Mercury incorporated on the gold sublattice (HgAu) in Hf4Pt3Au (space group Pm, monoclinic) (1/4 substitution) was studied in PBEsol, where its DOS near EF (about ±0.4 eV) equals 0.653 states/eV per atom.
ordered In0.5Ga0.5 (space group P2_1/m, monoclinic) was studied in r²SCAN, where its Ga 4p electron count per atom (filled states) equals 2.0 and its occupied Ga 4p band centre relative to EF equals -3.65 eV.
Ca6Pt5Ag (space group Cmmm, orthorhombic) was studied in r²SCAN, where its interband contribution to ε2 at 0.5 eV equals 28, its interband contribution to ε2 at 0.75 eV equals 31, its interband contribution to ε2 at 1 eV equals 45, its interband contribution to ε2 at 1.25 eV equals 52, its interband contribution to ε2 at 1.5 eV equals 36 and its interband contribution to ε2 at 2 eV equals 12.
Within r²SCAN, MgRuO4 (space group P2_1/c, monoclinic) is found to have a logarithmic derivative of the magnetic moment with respect to volume of 0.70 and a bulk modulus of 146 GPa.
Nb4Fe4BeAl15 (space group P-4m2, tetragonal) (double counting: fixed, bands: pbesol, kelvin: 600) was studied in PBEsol+DMFT at 600 K with a fixed double counting, where its relative DMFT spectral weight of the magnetic ions at the poorer gap edge (taken as 0 for no gap or a gap set by a wide band) equals 0.00 %.
Ag3CrO4F (space group P-43m) was studied in HSE06, where its computed direct gap Eg^dir equals 2.79 eV and its computed energy gap including spin-orbit interaction equals 2.45 eV.
Within HSE06, ordered AgI0.25Br0.5Cl0.25 (space group I-42m, tetragonal) is found to have a computed VBM–CBM gap of 2.45 eV.
Within MACE-MPA-0 (machine-learned potential), Fe5Co6In (space group Immm, orthorhombic) is found to have a volume of 12.2 Å³ per atom.
tetragonal CsN3 (space group I4/mcm, tetragonal) was studied in r²SCAN, where its formation energy from the elements equals -0.19 eV per atom. As measured, it has a formation enthalpy of -4.7 kcal/mol (298 K).
Within r²SCAN, Zr2Fe3Sn (space group P6_3/mmc, hexagonal) is found to have a DOS at the Fermi level (SOC included) of 0.50 per eV per atom.
CeScS3 (space group Pnma, orthorhombic) (calculated at 600 K) was studied in r²SCAN, where its 100 × F_cubic/F_harmonic at classical thermal displacements equals 24, its percent 4-phonon contribution to τ⁻¹ of heat-carrying phonons equals 22 and its 100 × κC/(κP + κC) equals 30.
Within r2SCAN+D3(BJ), C2N4O4S3 (space group C2/c, monoclinic) (at p = 1.5 GPa) is found to have a computed VBM–CBM gap of 1.79 eV.
Holes in the valence band of SrTiGeO5 (space group P2_1/c, monoclinic) was studied in HSE06 + spin-orbit coupling, where its Seebeck coefficient at 300 K and a carrier concentration of 1e+18 cm⁻³ equals 739 μV/K, its Seebeck coefficient at 300 K and a carrier concentration of 1e+19 cm⁻³ equals 540 μV/K, its Seebeck coefficient at 300 K and a carrier concentration of 1e+20 cm⁻³ equals 343 μV/K and its Seebeck coefficient at 300 K and a carrier concentration of 1e+21 cm⁻³ equals 154 μV/K.
Co2NiPt3 (space group Cmmm) was studied in r²SCAN, where its modulus of elasticity in shear equals 104 GPa, its Young modulus equals 272 GPa, its Poisson's ratio equals 0.30, its calculated density equals 15.9 g/cm3, its bulk modulus equals 227 GPa and its universal anisotropy index A^U equals 0.70.
Ti_Pt substitutional defect at the interface between PtSi(001) and Si(001) (0.84×10¹⁴ cm⁻²) was studied in HSE06 (remark: an idealized interface; the same calculation in r2SCAN failed its lab check), where its E(solute at interface) − E(solute in bulk PtSi) equals -0.93 eV and its Schottky barrier height change for electrons relative to the clean interface equals -0.12 eV.
Within r2SCAN+rVV10, ZrGeCl6 (space group C2/m) is found to have a formation energy from the elements of -1.68 eV per atom.
Holes in the valence band of MgSc2S4 (space group Fd-3m, cubic) was studied in r2SCAN + spin-orbit coupling, where its maximum power factor per unit relaxation time (PF/τ) for Seebeck magnitudes ≥ 100 μV/K at 300 K equals 12 ×10¹⁰ W/(m K² s).
a F-43m CdTe(110)/P-3m1 ZrSe2(0001) stack was studied in r2SCAN+rVV10, where its W_sep equals 0.196 J/m^2, its shortest film–substrate distance equals 3.56 angstrom and its interface dipole potential step ΔV equals -0.101 eV.
IrS2 (space group Pnma, orthorhombic) was studied in r2SCAN0, where its volume equals 16.4 Å³ per atom. When it is measured, the volume is 16.54 Å³/atom (diffraction).
KYGeS4 (space group P2_1, monoclinic) was studied in r2SCAN+rVV10, where its electric field gradient Vzz at K equals 0.86 ×10²¹ V/m², its asymmetry parameter of the electric field gradient at K equals 0.31, its K quadrupolar coupling constant CQ (absolute value) equals 1.26 MHz, its highest ν_NQR(K) equals 0.641 MHz, its electric field gradient Vzz at Y equals -3.73 ×10²¹ V/m² and its asymmetry parameter of the electric field gradient at Y equals 0.81.
Within r²SCAN, YSc3Rh4 (space group R-3m) is found to have a wavelength of the dip in reflectivity of 430 nm and a dip reflectivity R_dip of 28 %.
Within HSE06, Li3MnSbO6 (space group C2, monoclinic) is found to have a size of the largest magnetic moment inside any manganese atomic sphere of 2.65 μ_B.
ordered AlP0.75As0.25 (space group P-4m2, tetragonal) was studied in HSE06, where its computed VBM–CBM gap equals 2.08 eV.
Within r2SCAN+rVV10, an I4/mmm Ba2ZrO4(001)/Pm-3m BaZrO3(100) stack is found to have a W_sep of 2.78 J/m^2, a shortest film–substrate distance of 2.09 angstrom and an interface dipole potential step ΔV of -1.58 eV.
BaU2O7 (space group I4_1/amd, tetragonal) was studied in r²SCAN (remark: has imaginary modes), where its maximum imaginary frequency in the phonon spectrum (given as negative) equals -18 cm-1, its frequency of the highest phonon mode equals 812 cm-1 and its frequency of the uppermost LO branch as q → 0 equals 812 cm-1.
TaSe2 (space group R-3m, rhombohedral) ((0001) in-plane biaxial strain of +3%) was studied in r2SCAN+D3(BJ), where its unit cell dimension a equals 3.583 angstrom, its cell parameter along the c axis equals 18.99 angstrom, its calculated density equals 7.995 g/cm3, its average distance from each atom to its closest neighbor equals 2.609 angstrom, its minimum first-shell coordination distance d_min of Se equals 2.609 angstrom and its largest Se–ligand distance in the first coordination shell equals 2.609 angstrom. In experiments on unstrained TaSe2 (CdCl2 type, R-3m), a = 3.446, c = 19.101 Å (X-ray powder diffraction) and the density is 8.593 g/cm³ (powder, X-ray density).
Within r2SCAN+rVV10 with HSE06 band edges, a film of Fm-3m Al(100) on Cmcm InBr(010) (remark: this method failed a lab check: a barrier's change between two metals on one substrate) is found to have a Schottky barrier height for electrons of 0.906 eV and a Schottky barrier height for holes of 0.400 eV.
Within r²SCAN, Mg7Mn (space group P-6m2, hexagonal) is found to have a K0 of 42 GPa.
Within r²SCAN, Ag2TiV2Se6 (space group C2/m, monoclinic) is found to have a volume of 21.0 Å³ per atom.
Within r2SCAN with HSE06 band edges, largely disordered BaMo on amorphous Al2O3 (remark: a learned potential made the glass; doubtful) is found to have a Schottky barrier height for holes of 5.275 eV.
TlBa2TaNb2O10 (space group Cmcm, orthorhombic) was studied in r²SCAN, where its formation energy from the elements equals -2.89 eV per atom.
Within r2SCAN shifted to the HSE06 gap, Y3AlTiS7 (space group P6_3, hexagonal) is found to have an ideal solar conversion efficiency of a 0.5 micron thick PV cell without phonon-assisted absorption of 28.0 %.